[measured] TmSi2Ni10 (P4/nmm, Z = 2, diffraction): conventional cell volume = 310.5 Å³
[measured] TiO2 (anatase, I41/amd, Z = 4): conventional cell volume = 136.3 Å³
[measured] SiO2 (stishovite, P42/mnm, 6 atoms per cell, 298 K): conventional cell volume = 46.65 Å³
[measured] HgBa2Ca3Cu4O10 (Hg-1234, P4/mmm, 20 atoms per cell, nominal formula, Hg site 79% occupied, extra oxygen site 60% occupied): conventional cell volume = 280.7 Å³
[measured] CdGa2Se4 (I-4, Z = 2): conventional cell volume = 353.8 Å³
[measured] Cs2Hg3H2I8O (Cm, Z = 2, 296 K, diffraction): conventional cell volume = 1173 Å³
[measured] K2PtCl4 (K2PtCl4 type, P4/mmm, Z = 1, 120 K): conventional cell volume = 200.9 Å³